Simulation summary

Within r2SCAN+D3(BJ), β-GaS (space group P63/mmc) (+1.5% uniaxial strain along [0001]) is found to have a volume per atom of 21.7 Å³/atom. When unstrained GaS (P63/mmc) is measured, the volume is 21.57 Å³/atom (diffraction). indium sesquitelluride (In2Te3) (space group C2/m) was studied in r2SCAN+rVV10, where its Fermi-level density of states g(E_F) in the presence of SOC equals 0.19 per eV per atom. TaNbFe2 (space group Fm-3m) was studied in DFT-r2SCAN, where its imaginary dielectric function ε_2 (interband only) at 0.5 eV equals 29, its imaginary dielectric function ε_2 (interband only) at 0.75 eV equals 25, its imaginary dielectric function ε_2 (interband only) at 1 eV equals 33, its imaginary dielectric function ε_2 (interband only) at 1.25 eV equals 36, its imaginary dielectric function ε_2 (interband only) at 1.5 eV equals 29 and its imaginary dielectric function ε_2 (interband only) at 2 eV equals 22. MoSi2(110)/Si(111) interface with Co substituted for Mo (1.95×10¹⁴ per cm²) was studied in DFT-HSE06 (remark: an idealized interface; the same calculation in r2SCAN failed its lab check), where its barrier height for electrons (Φ_B,n) equals 0.10 eV and its hole barrier height equals 1.05 eV. Pd6MgAs2 (space group C2/m) was studied in DFT-r2SCAN, where its nearest-neighbour bond length d(Pd–As) equals 2.44 Å and its nearest-neighbour bond length d(Mg–Pd) equals 2.64 Å. Within DFT-r2SCAN, OsSi (space group Pm-3m) is found to have a free-carrier plasma frequency of 6.18 eV, a v_F,rms of 11.8 ×10⁵ m/s and a ρ·λ of 16.3 ×10⁻¹⁶ Ω m². antimony-tellurium-selenium glass (27 at.% Sb, 50 at.% Te and 23 at.% Se) was studied in r2SCAN with HSE06's shift (remark: a learned potential made the glass), where its real part of the refractive index at 1550 nm equals 4.582. Within DFT-r2SCAN, YAB (yttrium aluminium borate) (remark: signs depend on the cell's orientation) is found to have a piezoelectric constant d11 of -5.7 pC/N and a piezoelectric constant d14 of 8.2 pC/N. Within DFT-r2SCAN, cubic strontium hafnium oxide (space group Pm-3m) is found to have an E above hull of 39 meV per atom, a cohesive energy per atom of 6.95 eV per atom, a theoretical density of 7.47 g/cm3 and a DFT+SOC formation energy of -3.612 eV per atom. When SrHfO3 (Pnma) is measured, the formation enthalpy is -1784 kJ/mol (298 K, Kubaschewski's thermochemical tables). When SrHfO3 (perovskite) is measured, the density is 7.74 g/cm³ (from unit-cell volume). YLi5S4 (space group Immm) was studied in DFT-r2SCAN, where its effective mass of holes in the b direction equals 0.26 m₀, its hole effective mass along the a axis equals 1.1 m₀ and its c-axis hole effective mass equals 6.0 m₀. Within SevenNet-l3i5 (machine-learned potential), AuK2F (space group R-3m) is found to have an elastic constant C44 of 9.78 GPa, a Poisson's ratio ν_H in the Hill approximation of 0.224, a speed of sound (longitudinal, polycrystalline) of 2.156 km/s, a v_t (polycrystal) of 1.286 km/s and a Debye temperature Θ_D from the average sound velocity of 138.9 K. La6PS5 (space group C2/m) was studied in r2SCAN+rVV10 (remark: metallic, and in good metals electrons carry most of the heat), where its K/G equals 1.89, its longitudinal acoustic velocity equals 5.13 km/s, its transverse elastic wave velocity v_t equals 2.86 km/s, its mean acoustic wave velocity equals 3.18 km/s, its Debye temp. equals 321 K and its minimum lattice thermal conductivity equals 0.69 W/mK.